DFT results

Formula; Space group; System; measured; Functional; Remark; Result
(100)-oriented monoclinic Pd₅Au₂O₈ surface; P2₁/c; -; -; GGA-PBEsol; -; surface energy 1.1 J/m2
rhombohedral TlInF₆; R-3; -; -; HSE06+BSE; -; "binding energy of the lowest direct exciton 1.107 eV; refractive index at 589 nm with excitons 1.674"
orthorhombic Sr₃Zn₃Ga₈; Immm; -; -; r²SCAN; -; states at the Fermi level 0.24 per eV per atom
monoclinic Ba₂LaSbO₆; C2/m; CB electrons; -; HSE06 with spin–orbit coupling; -; "Seebeck coefficient at 300 K (doping 1e+18 per cm³) -451 μV/K; Seebeck coefficient at 300 K (doping 1e+19 per cm³) -261 μV/K; Seebeck coefficient at 300 K (doping 1e+20 per cm³) -110 μV/K; Seebeck coefficient at 300 K (doping 1e+21 per cm³) -40 μV/K"
cubic VRhGa₂; Fm-3m; -; -; r2SCAN with spin–orbit coupling; -; "orbital moments (spins along a, V) -0.006 μB; orbital moments (spins along a, Rh) 0.008 μB"
hexagonal Ba₄Pd₂CuZn; P-6m2; -; -; r2SCAN+rVV10; -; volume 36 Å³/atom
orthorhombic AgNiF₃; Cmcm; at T = 300 K; -; r2SCAN+U; -; "frequency below which heat is carried in 100 nm grains (50%) 91 cm-1; frequency below which heat is carried in 100 nm grains (90%) 302 cm-1"
KAuO2; Pmmm; -; -; r²SCAN; -; "mean on site force constant (K) 47 N/m; mean on site force constant (Au) 466 N/m; mean on site force constant (O) 204 N/m"
tetragonal TiGaAl₂; P4/mmm; -; -; r²SCAN; -; "nearest neighbours (Ga–Al) 2.78 Å; nearest neighbours (Ti–Al) 2.78 Å"
rhombohedral La₂PoH₄; R-3m; substitutional Sb on the Po site, 1 out of 4; -; BEEF-vdW; doubtful: it includes the strain energy of another functional's geometry; substitution energy 1.2 eV
orthorhombic Rb₂CdO₂; Pbcn; positive charge carriers (holes); -; r2SCAN with spin–orbit coupling; The holes are so heavy that they may hop rather than move in bands, which the calculation assumes; "Seebeck coefficient at 600 K (doping 1e+18 per cm³) 833 μV/K; Seebeck coefficient at 600 K (doping 1e+19 per cm³) 634 μV/K; Seebeck coefficient at 600 K (doping 1e+20 per cm³) 436 μV/K; Seebeck coefficient at 600 K (doping 1e+21 per cm³) 239 μV/K"
orthorhombic YHfIr; Pnma; -; -; r²SCAN; -; "absorption of a small sphere in water (400 to 700 nm) 14 μm²/μm³; absorption of a small sphere in water (700 to 1350 nm) 6.9 μm²/μm³"
monoclinic Y₄C₇; P2₁/c; at T = 300 K; -; r²SCAN; -; "cubic forces at classical thermal displacements percent of harmonic 15; four phonon percent of heat carrying phonons scattering 6; tunnelling percent of conductivity 6"
delafossite CuRhO2; R-3m; Dy on Cu's site, in the growth that favours it most; -; r2SCAN with HSE06 band edges; further charges may be stable; "formation energy with Fermi level at valence band top (charge +2) 1.99 eV; formation energy with Fermi level at valence band top (charge +1) 3.99 eV; formation energy with Fermi level at valence band top (charge 0) 6.18 eV"
orthorhombic tridymite (silicon(IV) oxide); C222₁; uniaxial [001] strain of -3%; unstrained SiO2 (P42/mnm): optical gap = 8.75 eV (single crystal, 290 K, optical absorption threshold); PBEsol0; -; calculated smallest direct gap 8.226 eV
monoclinic CdMg₃ZnS₂Te₃; Cm; -; -; r²SCAN; -; "lattice constant a 14.37 Å; lattice constant b 4.313 Å; lattice constant c 10.58 Å; density 4.083 g/cm³; mean distance to the nearest neighbour 2.529 Å; β of the conventional cell 120.1 °"
monoclinic PbHg₃Br₈; C2/m; -; -; r2SCAN+rVV10; -; "calculated least direct gap 2.00 eV; calculated band gap with spin-orbit coupling 1.77 eV"
monoclinic Zn₆S₃SeTe₂; Cm; -; -; HSE; -; calculated band gap 1.7 eV
rhombohedral MgAs₂Te₄; R-3m; -; -; r2SCAN+rVV10; -; "rms displacement at 298 K (Mg, c) 0.125 Å; rms displacement at 298 K (Mg, perpendicular to c) 0.115 Å; rms displacement at 298 K (As, c) 0.134 Å; rms displacement at 298 K (As, perpendicular to c) 0.123 Å; rms displacement at 298 K (Te, c) 0.116 Å; rms displacement at 298 K (Te, perpendicular to c) 0.100 Å"
orthorhombic silver fluoborate (AgBF₄); Cmcm; -; -; r2SCAN shifted to the HSE06 gap; -; "onset of direct absorption at 1 per μm 6.02 eV; calculated onset above band gap 0.71 eV; onset of direct absorption at 10 per μm 9.30 eV; direct absorption at 589 nm 0.00 per μm; efficiency of an ideal solar cell 0.5 μm thick by direct absorption 0.0 %"
wurtz-kesterite Ag₂CdSnS₄; -; -; -; r2SCAN+rVV10; -; distance to the next valence band 0.01 eV
TiW(100) (Fd-3m) [bcc (100)]/KAlF₄(001) (P4/mbm); -; -; -; r2SCAN+rVV10; this method failed a lab check: work of separation; work of separation 0.157 J/m²
rhombohedral Ba₂La₂ZnW₂O₁₂; R-3; positive charge carriers (holes); -; HSE06 with spin–orbit coupling; -; "highest power factor over relaxation time (300 K) 13 ×10¹⁰ W/(m K² s); highest power factor over relaxation time (600 K) 16 ×10¹⁰ W/(m K² s); highest power factor over relaxation time (900 K) 16 ×10¹⁰ W/(m K² s)"
orthorhombic Ni₂NbBO₆; Pnma; -; -; r2SCAN+U shifted to the HSE06 gap; -; "refractive index at long wavelengths 2.08; electronic permittivity 4.34; refractive index at 589 nm 2.14; birefringence at long wavelengths 0.133; birefringence at 589 nm 0.151; Abbe number 28"
tetragonal Co₄PtNi₁₅; P4/mmm; substitutional Ga on the Co site (site 1 of 2), doped with 12.5% gallium; -; GGA-PBEsol; -; "density of states within about 0.4 eV of the Fermi level 1.351 states/eV per atom; spin polarisation near the Fermi level -63.43 %; net spin moment of the cell 30.45 μB; largest spin moment on one atom 1.774 μB"
thortveitite-type dimagnesium diphosphate; -; O self-interstitial; -; r2SCAN with HSE06 band edges; -; "transition level below conduction band (+2/+1) 7.18 eV; transition level above valence band (+1/0) 1.01 eV; transition level below conduction band (+1/0) 6.48 eV; transition level above valence band (0/-1) 2.86 eV; transition level below conduction band (0/-1) 4.64 eV"
WC-type molybdenum monophosphide; -; at T = 600 K; -; r²SCAN; "metallic, and in good metals electrons carry most of the heat; by r2SCAN, their part is 66 W/(m K) at 300 K; the lattice part leaves out scattering by electrons, so may be too high"; "lattice thermal conductivity 24 W/(m K); isotopically pure lattice thermal conductivity 25 W/(m K); lattice thermal conductivity in 100 nm grains 15 W/(m K); lattice thermal diffusivity 8.6 mm²/s; isochoric heat capacity 2.75 MJ/(m³ K); heat capacity weighted anharmonic linewidth percent of frequency 0.76"
NdTb3S6; P21/m; -; -; r²SCAN; 4f levels left out; "energy above hull 0.0 meV/atom; density 5.64 g/cm³"
orthorhombic VRh; Cmmm; -; -; r²SCAN; -; "interband ε2 (3 eV) 33; interband ε2 (5 eV) 11"
monoclinic Ba₅PdO; C2/c; -; -; r²SCAN; -; "electrons per atom (filled shells, Ba 5p) 5.9; band centre from the Fermi level (filled shells, Ba 5p) -14.42 eV; electrons per atom (filled shells, Pd 4d) 9.7; band centre from the Fermi level (filled shells, Pd 4d) -2.85 eV; electrons per atom (filled shells, O 2p) 5.3; band centre from the Fermi level (filled shells, O 2p) -3.93 eV"
monoclinic Cd₄GeSiO₈; P2/m; at the lattice parameters of Cd₄SnSiO₈; -; HSE; doubtful; hole mass (harmonic mean over directions) 4.718 m_e
HfZrO4; Pc; Mg on Hf's site next to interstitial H, an ordered alloy; -; HSE; the host may rearrange around Mg_Hf–H_i(+1); "transition level above valence band (+1/-1) 1.07 eV; transition level below conduction band (+1/-1) 4.52 eV"